DFT results

Crystal & Space group & System & Functional & Remark & Result & observed \\
\hline
monoclinic LaMg3Ge2 & C2/m, monoclinic & - & r2SCAN & - & mean atomic volume 22 Å^3/atom & - \\
Nb6AuIn & Pm-3 & 197Au Mössbauer spectrum & r2SCAN & - & QS(Au) 0.00 mm/s & - \\
L12 TiIr3 & Pm-3m, cubic & - & vdW-DF-C09 & - & density of states within about 0.4 eV of the Fermi energy 0.732 states/eV per atom & - \\
trigonal RbLiCdO2 & P3m1, trigonal & - & PBEsol & - & mean atomic volume 15 Å^3/atom & - \\
LiNbO3-type lithium tantalate & - & W(Li) center & DD-RSH-CAM & - & zero-phonon line for hole capture in charge state +4 3.63 eV; Franck–Condon shift for hole capture at charge +4 1.53 eV; mean phonon energy ħω for hole capture at q = +4 78 meV; S (Huang–Rhys, lower bound) for h⁺ capture at q = +4 19.8; classical NMP hole-capture barrier (initial charge state +4) 0.71 eV; emission maximum assuming radiative hole capture by a center of charge +4 2.09 eV & - \\
kyanite (Al2SiO5) & P-1 & at 300 K & r2SCAN & - & median heat-carrier MFP 86 nm; median group velocity of heat-carrying phonons 5.9 km/s; median relaxation time of heat-carrying phonons 14 ps & - \\
monoclinic Tl2HgAuCl6 & C2/m, monoclinic & - & r²SCAN+rVV10 & - & splitting between the top valence band and the next same-spin band 1.01 eV & - \\
KCu3S2 & R-3m & - & MACE-MPA-0 (machine-learned potential) & - & mean atomic volume 19 Å^3/atom & KCu3S2 (C2/m): volume 18.23 Å³/atom (diffraction) \\
wurtzite boron phosphide & - & - & r2SCAN & - & optical dielectric constant 8.68; phonon contribution to the static permittivity 0.09; index of refraction 2.95; refractive index anisotropy (Δn) 0.087; reflectance R (hν < Eg) 0.243; clamped-ion polarisability 4.01 Å³ per formula unit & BP (F-43m): refractive index 3; BP (zinc-blende, F-43m): electronic permittivity 8.2 \\
amorphous Ga6Ge32Sb13Se49 & - & - & HSE06 & a learned potential made the glass & calculated band gap Eg excluding band-tail states 1.775 eV & - \\
trigonal TiNb3Sn2B2 & P3m1, trigonal & 119Sn Mössbauer spectrum & r2SCAN & - & mean isomer shift δ with respect to CaSnO3 or SnO2 1.98 mm/s & - \\
monoclinic Ni4GeSi3 & Pm, monoclinic & - & r2SCAN & - & density ρ 6.64 g/cm³; cohesive energy of the solid 4.97 eV atom⁻¹; DOS at EF 0.262 per eV per atom & - \\
tetragonal Sr3Ge2O7 & I4/mmm, tetragonal & - & r²SCAN+rVV10 & - & net spin moment 0.0 μB per atom & - \\
monoclinic Ca2HgO2Cl2 & C2/m, monoclinic & - & MACE-MPA-0+D3(BJ) (machine-learned potential) & - & lowest q = 0 optical phonon frequency ν_opt (minus sign if imaginary) 88.97 cm-1 & - \\
alpha-IrSn4 & - & T = 600 K & r2SCAN & metallic, and in good metals electrons carry most of the heat; the lattice part leaves out scattering by electrons, so may be too high & κL 1.6 W/(m K); isotopically pure lattice thermal conductivity 1.6 W/(m K); κL at 100 nm grain size 1.1 W/(m K); phonon thermal diffusivity 0.88 mm²/s; volumetric specific heat at constant volume 1.76 MJ/(m³ K); anharmonic phonon line width in % of frequency (heat-capacity-weighted average) 3.2 & - \\
monoclinic BaAu3Si & C2/m, monoclinic & Ba(Au)^0 center (8-fold site), simulation box of 30 atoms & rev-vdW-DF2 & - & density of states within about 0.4 eV of the Fermi energy 0.409 states/eV per atom & - \\
tetragonal TiZn2Ga & P4/mmm, tetragonal & - & r2SCAN & - & average formation energy E_f for a vacancy set 1.71 eV & - \\
hexagonal Na6CrP4 & P63mc, hexagonal & - & r²SCAN shifted to the HSE06 gap & - & long-wavelength refractive index 3.07; optical dielectric constant 9.43; real refractive index (589 nm) 2.38; zero-frequency electronic birefringence Δn(0) 0.099; birefringence Δn at 589 nm 0.304; energy at which direct absorption first reaches 1 per micrometre 1.15 eV & - \\
monoclinic CaFeO3 (calcium ferrate(IV)) & P21/c, monoclinic & - & r²SCAN+U & - & relative change in magnetic moment per unit volumetric strain, (dM/M)/(dV/V) 0.27; inverse volume compressibility 171 GPa & - \\
orthorhombic Au2Zn & Cmcm, orthorhombic & - & r2SCAN & - & optical reflectivity R at 450 nm 60 %; optical reflectivity R at 550 nm 69 %; optical reflectivity R at 633 nm 80 %; optical reflectivity R at 650 nm 82 % & - \\
tetragonal V2PdCu & P4/mmm, tetragonal & Ag(Cu) center, 1 out of 8 & HSE06 & - & density of states within about 0.4 eV of the Fermi energy 0.626 states/eV per atom & - \\
monoclinic CsGaSe3 & P21/c, monoclinic & - & r²SCAN+rVV10 & - & energy above the hull (EAH) 5 meV/atom; cohesive energy of the solid 3.32 eV atom⁻¹; density ρ 4.60 g/cm³ & - \\
tetragonal LaPt3Sn & I4mm, tetragonal & - & r2SCAN & - & lanthanum electric field gradient (Vzz) 7.44 ×10²¹ V/m²; EFG asymmetry parameter η at the La site 0.00; abs(CQ) for La 37.0 MHz; position of the highest-frequency peak in the lanthanum NQR spectrum 7.94 MHz; tin electric field gradient (Vzz) -13.1 ×10²¹ V/m²; EFG asymmetry parameter η at the Sn site 0.00 & - \\
Na2Li2NiTeO6 & C2 & - & r²SCAN+U shifted to the HSE06 gap & - & long-wavelength refractive index 1.79; optical dielectric constant 3.21; real refractive index (589 nm) 1.82; zero-frequency electronic birefringence Δn(0) 0.041; birefringence Δn at 589 nm 0.047; Abbe number (νd) 40 & - \\